Mg2Si (Fm-3m) (-2% biaxial strain in the (111) plane) was studied in N12, where its V/N equals 19.3 Å³ per atom. In the lab, unstrained Mg2Si (Fm-3m) shows a volume of 21.22 Å³/atom (diffraction). Ti₆GeSb (C2/m) (m/n superlattice, m = 2, n = 2) was studied in r2SCAN, where its V/N equals 16.8 Å³ per atom.